Calculated properties

According to SOGGA, Li4V4Os4Sn3Pb (P-43m) has a transverse speed of sound in a polycrystal of 2.239 km/s and an elastic Debye temperature of 307.0 K.

According to r²SCAN+U, MnNbO4 (C2/m) (at 600 K) has a frequency below which heat is carried in 100 nm grains (50%) of 89 cm-1 and a frequency below which heat is carried in 100 nm grains (90%) of 327 cm-1.

At the derived from HSE06, and from the study of doping limits (r²SCAN, against HSE06's band edges) level, LiInO2 (R-3m) shows a span between the two doping limits of 1.77 eV.

According to r²SCAN+U, V6O7F5 (P1) has an elastic constant (C44) of 76.3 GPa, an elastic constant (C55) of 107 GPa, an elastic constant (C66) of 129 GPa, an elastic constant (C14) of 12.5 GPa, an elastic constant (C15) of -7.3 GPa and an elastic constant (C16) of -5.9 GPa.

According to r²SCAN+U, LiCd2MoF8 (Cmmm) has a nearest neighbours (Li–F) of 1.94 Å, a nearest neighbours (Mo–F) of 2.07 Å and a nearest neighbours (Cd–F) of 2.19 Å.

According to r²SCAN+rVV10, SrPbO3 (Imma) has an energy of formation of -1.98 eV/atom. In experiments on SrPbO3 (Pnma), the formation enthalpy is -949.4 kJ/mol, or -1.968 eV/atom (powder, 298.15 K, isoperibol solution calorimetry in 6M HCl).

According to r2SCAN, LaPt4CuGa2 (R-3m) has a quadrupole coupling size (Cu) of 3.50 MHz, a highest NQR line (Cu) of 1.75 MHz, a field gradient Vzz (Ga) of 6.09 ×10²¹ V/m², a field gradient's asymmetry (Ga) of 0.00, a quadrupole coupling size (Ga) of 25.2 MHz and a highest NQR line (Ga) of 12.6 MHz.

According to r²SCAN+rVV10, MgIn6Br8 (R-3) has an energy of formation of -0.89 eV/atom.

At the r²SCAN+rVV10 level, Ba3P2O2S6 (P-3m1) shows a shear modulus of 14.8 GPa, a Young's modulus of 39.3 GPa, a Poisson ratio of 0.33, a density of 3.69 g/cm³, a hydrostatic bulk modulus of 36.3 GPa and a universal anisotropy index of 2.3.

At the r²SCAN+DMFT at 600 K, paramagnetic level, ilmenite CoTiO3 (r2SCAN+U relaxed structure) shows a theoretical band gap of 3.90 eV. In the lab, CoTiO3 (R-3) shows a band gap of 2.25 eV.

At the r2SCAN level, Ti4TaCo5 (P4/mmm) shows a bulk modulus of 170 GPa.

At the HSE06+BSE level, SOCl2 (P2_1/c) (at 2 GPa) shows a binding energy of the lowest direct exciton of 1.835 eV, an energy of the lowest bright exciton of 3.163 eV and a refractive index at 589 nm with excitons of 2.015.

According to r2SCAN, Na2Mg3Pb2 (P-42c) has a volume of 25.7 Å³/atom.

At the r²SCAN+rVV10 level, platinum diselenide (0001) [P-3m1] grown on indium phosphate (010) [Cmcm] shows a shortest distance across of 2.87 Å and an interface dipole of -1.15 eV.

At the PBEsol level, K3AuO (Pm-3m) shows a shear modulus (Hill average) of 12.66 GPa, a Young's modulus (Hill average) of 31.68 GPa, an elastic constant C11 of 46.62 GPa, an elastic constant C12 of 8.49 GPa and an elastic constant C44 of 9.57 GPa.

At the r2SCAN level, Sc6ON2 (C2/m) shows a states at the Fermi level of 0.55 per eV per atom.

According to HSE06, Tl2ScInF6 (R-3) has a theoretical least direct gap of 4.08 eV, a theoretical band gap with spin-orbit coupling of 3.26 eV and a theoretical least direct gap with spin-orbit coupling of 3.91 eV.

According to PBEsol+D3(BJ), Mg5STe4 (I-4m2) has a bulk modulus of 42 GPa.

At the HLE17 level, a neutral O vacancy (site 5 of 6) in Al4GeSiO10 (Amm2) (48-atom cell) shows a theoretical widest gap near the Fermi level of 4.027 eV and a theoretical gap between filled and empty levels of 4.027 eV.

At the r2SCAN level, arsenopyrite-type RuSbS (at a temperature of 600 K) shows a lattice thermal conductivity (a) of 11 W/(m K), a lattice thermal conductivity (b) of 9.3 W/(m K) and a lattice thermal conductivity (c) of 10 W/(m K).

At the r2SCAN level, Ti2VNi (P4/mmm) shows a net moment of 0.00 μB/atom.

According to r²SCAN with HSE06 band edges, nitrogen at the oxygen position (N_O) in Li8PbO6 (R-3) (at the defect's most favorable μ limit) (remark: further charges may be stable) has a formation energy with Fermi level in mid gap of 4.81 eV.

At the PBEsol level, KRbTl2O2 (Cm) (remark: without LO-TO splitting) shows a top optical phonon of 357 cm-1.

At the HSE06 level, CaMgSbH (P4/nmm) shows an energy of formation of -0.71 eV/atom.

According to r²SCAN+rVV10, C9H14N2O6 (P2_1) has an energy above hull of 175 meV/atom, a cohesive energy of 4.65 eV/atom and a density of 1.57 g/cm³.

According to r2SCAN, CuPSe (Pnma) (remark: metallic, and in good metals electrons carry most of the heat) has a bulk over shear modulus of 2.71, a longitudinal sound speed of 4.83 km/s, a transverse sound speed of 2.40 km/s, a mean sound speed of 2.69 km/s, a Debye temperature of 299 K and a minimum lattice thermal conductivity of 0.74 W/(m K).

At the HSE06 level, Li2Mg[B6O7(OH)6]2·2H2O (P-1) shows a theoretical band gap of 7.96 eV.

At the r²SCAN+SOC level, hole carriers in CaAgSeF (P4/nmm) shows a Seebeck coefficient at 300 K (doping 1e+18 per cm³) of 573 μV/K, a Seebeck coefficient at 300 K (doping 1e+19 per cm³) of 377 μV/K, a Seebeck coefficient at 300 K (doping 1e+20 per cm³) of 200 μV/K and a Seebeck coefficient at 300 K (doping 1e+21 per cm³) of 85 μV/K.

According to r²SCAN+U, Sr2La2Cr3MoO12 (C2/m) has a net moment of 0.10 μB/atom.

At the HSE06 level, PbO2 (I4/m) shows a volume of 17.4 Å³/atom. Experimentally, PbO2 (P42/mnm) has a volume of 13.88 Å³/atom (diffraction).

At the HSE06 level, Th3Sb4 (I-43d) shows a theoretical least direct gap of 0.58 eV and a theoretical band gap with spin-orbit coupling of 0.09 eV.

According to r²SCAN+D3(BJ)-ATM+SOC, Ba2SrIn2As3P (Cm) (remark: doubtful: it includes the strain energy of another functional's geometry) has an energy of formation of -1.05 eV/atom.